[SCAN] body-centered cubic Li: volume = 20.9 Å3/atom [observed: volume = 21.05 Å³/atom (20 K, diffraction)]
[r2SCAN+rVV10] CdCl₂ (Pnnm): modulus of rigidity (G) = 15.4 GPa, Young's modulus (Y) = 40.9 GPa
[r2SCAN+rVV10] ZrOS (P2₁3): mass per unit volume = 4.98 g/cm3, formation energy with respect to competing phases = -46 meV atom⁻¹, cohesive energy Ec = 6.81 eV per atom [observed: density = 4.87 g/cm³ (cubic)]
[DFT (PBEsol)] ordered AlP₀.₅Sb₀.₅ (P4̄m2), +1.2% uniaxial strain along [110]: energy relative to the unstrained structure = 0.722 meV atom⁻¹, stress along the uniaxial loading direction (positive for tension) = 0.815 GPa